First-principles data

r²SCAN+U predicts that ULaBa2O6 (space group No. 225) has an E_form of -3.5 eV/atom. r2SCAN predicts that Bi3HgZr5 (space group No. 193) has an E_form of -0.5 eV/atom. r2SCAN gives PbNa2P4O12 (space group No. 125) an E_form of -2.3 eV/atom. PBEsol predicts that CuHCl2F (space group No. 62) has an E_form of -0.9 eV/atom. r²SCAN+rVV10 predicts that Sn2Cs2Se2S3 (space group No. 215) has an E_form of -0.9 eV/atom. r²SCAN+rVV10 predicts that PbCl2-type ThS2 (space group Pnma) has an E_form of -2.3 eV/atom. As measured, it has a formation enthalpy of -626.3 kJ/mol (298 K). r2SCAN predicts that Co2MnScGe2 (space group No. 31) has an E_form of -0.4 eV/atom. r2SCAN predicts that Zr4C3O (space group No. 221) has an E_form of -1.5 eV/atom. PBE gives C15 Pt2La an E_form of -1.1 eV/atom. r2SCAN predicts that NaMgF3 (sodium magnesium fluoride) (space group No. 221) has an E_form of -3.5 eV/atom. When NaMgF3 (Pnma) is measured, the formation enthalpy is -1716 kJ/mol, or -3.557 eV/atom (298 K). r2SCAN predicts that K2VO2(BO3) (space group Pm) has an E_form of -2.4 eV/atom. r2SCAN predicts that TlNa2As (space group No. 225) has an E_form of -0.4 eV/atom.